Simulation summary

With r2SCAN, we obtain for BeZn2Se3 (P3m1) (at 1 GPa) a lowest zone-centre optic mode frequency (negative when imaginary) of 51.47 cm-1, an orientationally averaged electronic relative permittivity ε_r,∞ of 6.088, an isotropically averaged refractive index n(λ → ∞) of 2.467 and a n_e − n_o of 0.020. Experiment gives BeZn2Se3 (alloy, F-43m) at ambient pressure a refractive index of 2.4187 (ellipsometry in the visible).